(331) Sr2OsH6 surface in Fm-3m, #225, top layer 2 H, then SrH, from the bulk band edges
functional: r²SCAN
surface ionization potential: 4.1 eV

cubic CdS(100) deposited on InAs(100), lattice match 4
functional: r2SCAN+rVV10 with HSE06 band edges
remark: this method missed its lab check
conduction band discontinuity ΔEc (positive if higher in CdS): 0.82 eV

Ti2CAs in P63/mmc, (0001) surface
functional: r²SCAN
γ_surf: 1.6 J m-2

RuPt2PdSi4 in Pm, #6
functional: GGA-PBEsol
DOS within ~0.2 eV of EF: 0.270 states/eV per atom

cubic Y2O3, self-localized electron
functional: r²SCAN
remark: the carrier may be free
energy gain of the trapped state over the delocalized state: 0.41 eV
energy level below the conduction band minimum: 1.69 eV
strain energy of the distorted lattice: 1.28 eV

C14H28Eu2N4O24 in P-1, #2
functional: HSE
calculated Eg^dir: 3.21 eV

Cs2PtC2 in P-3m1
functional: HSE
lattice constant a: 5.714 Å
cell length c: 5.230 Å
ρ: 5.445 g/cm^3
average nearest-neighbour interatomic distance: 2.240 Å
experimental value: a = 5.63, c = 5.229 Å (diffraction)

FeB2 in Pmmn, #59
functional: r2SCAN + SOC
orbital moment per Fe atom (M ∥ a): 0.003 Bohr magnetons
Fe orbital moment for magnetization along the b axis: 0.003 Bohr magnetons

defect chalcopyrite CdGa2Se4, holes
functional: HSE06 + SOC
S (900 K, doping 1e+18 cm⁻³): 716 μV/K
S (900 K, doping 1e+19 cm⁻³): 518 μV/K
S (900 K, doping 1e+20 cm⁻³): 324 μV/K
S (900 K, doping 1e+21 cm⁻³): 152 μV/K

Sr2La3Sn4 in P21/c, #14
functional: r²SCAN
plasma frequency ωp: 0.81 eV
√⟨v_F²⟩: 1.62 ×10⁵ m/s
product of resistivity and mean free path: 138 ×10⁻¹⁶ Ω m²
minimum unscreened plasma frequency: 0.62 eV
plasma frequency along the direction where it is highest: 0.98 eV
product of bulk resistivity and mean free path (ρ0λ) along the optimal axis: 106 ×10⁻¹⁶ Ω m²

La5RuTe2 in Pbam
functional: r2SCAN+rVV10
bare conduction-electron plasma energy Ep: 1.98 eV
minimum Drude plasma frequency over polarization directions: 1.55 eV
lowest plasmon energy: 11.86 eV
−ε1/ε2 at 633 nm: 0.13
total solar absorptance of an opaque surface: 44 %
visible light transmittance of a 10 nm film: 37 %

YRh2Pd3 in Cmmm, #65
functional: r²SCAN
R at λ = 450 nm: 61 %
R at λ = 550 nm: 64 %
R at λ = 633 nm: 66 %
R at λ = 650 nm: 66 %

K3H5P4O14 in C2/c, #15
functional: r²SCAN
formation enthalpy: -2.1 eV per atom

B_Ge substitutional defect at the interface between Al(001) and Ge(001), 1.55×10¹⁴ per cm²
functional: r²SCAN
remark: the reference site may not be converged; an idealized interface; this method failed its lab check
segregation energy from bulk Ge: -0.35 eV

Tl2MnSiSe4 in I-42m, #121
functional: r²SCAN
remark: not the ground state
lattice constant a: 8.114 Å
cell length c: 6.516 Å

SrRhBi2 in Immm
functional: r2SCAN+rVV10
shear modulus: 24 GPa
elastic modulus: 65 GPa

(110) MgScRhPd surface in F-43m, #216, 4.5 Å film
functional: optB86b-vdW
remark: doubtful
vacuum work function: 4.1 eV

SrZrTeO6 in P-31c, #163
functional: r²SCAN
electric field gradient Vzz at Sr: -1.69 ×10²¹ V/m²
strontium electric field gradient (EFG) asymmetry parameter: 0.00
Sr NQCC (absolute value): 12.5 MHz
highest nuclear quadrupole resonance frequency of strontium: 2.08 MHz
electric field gradient Vzz at Zr: 8.49 ×10²¹ V/m²
zirconium electric field gradient (EFG) asymmetry parameter: 0.00

CuGePS in R3m, #160, +3.38% shear strain between [1-100] and [11-20]
functional: PET-OMAD-S (machine-learned potential)
lowest optical-branch frequency at the BZ center (negative for an imaginary mode): 65.62 cm-1

(100) Ga5Al7 surface in C2/m, #12, 6.6 Å film
functional: r²SCAN
vacuum work function: 4.4 eV

Sc3Au4Ga2 in C2/m, #12
functional: r²SCAN
ρλ along the worst axis: 24.0 ×10⁻¹⁶ Ω m²

ZnAlAsSe in R3m, #160, In(Zn)
functional: HSE
remark: further charges may be stable
(-1/+1) transition level above the valence band: 2.31 eV
(-1/+1) transition level below the conduction band: 0.11 eV

NdCu2Ge2 in I4/mmm, #139
functional: GGA-PBEsol
remark: without LO-TO splitting
top zone-centre optical mode: 243 cm-1

(001) Zr2TiZn3 surface in P4/mmm, #123, top layer Zr, then Zn
functional: r²SCAN
vacuum work function: 4.1 eV

MgNb2RuSe6 in C2/m, #12
functional: r2SCAN+rVV10
calculated Eg^dir: 0.91 eV

TaWMo in I4mm, #107
functional: r²SCAN
density of states at the Fermi level with spin-orbit coupling: 0.36 per eV per atom

Li3MoO3F3 in R3, +1% biaxial strain in the (0001) plane
functional: GGA-PBEsol
low-frequency dielectric constant: 11

Sr2Ru7B8 in P42/m, #84
functional: r²SCAN
calculated band-gap energy: 0.0 eV

AgMg2AlS4 in I-42m, #121
functional: r²SCAN
shear modulus: 21.3 GPa
elastic modulus: 57.5 GPa
Poisson coefficient: 0.35
ρ: 2.95 g/cm^3
bulk modulus: 64.0 GPa
universal anisotropy index (5G_V/GR + KV/KR − 6): 1.1

O-form P2O5
functional: r²SCAN
maximum thickness-shear-mode (TSM) coupling coefficient k²: 18.2 %
max. e31,f (clamped film): 0.36 C/m2

InSb3Te6 in P21/m, #11
functional: r2SCAN+rVV10
shear modulus: 8 GPa
elastic modulus: 21 GPa

Zr2RhPd in Amm2, #38
functional: r²SCAN
number of 4d electrons per zirconium atom in filled states: 2.9
centroid of the occupied Zr 4d PDOS (EF = 0): -2.40 eV
number of 4d electrons per rhodium atom in filled states: 8.3
centroid of the occupied Rh 4d PDOS (EF = 0): -2.90 eV
number of 4d electrons per palladium atom in filled states: 9.1
centroid of the occupied Pd 4d PDOS (EF = 0): -4.04 eV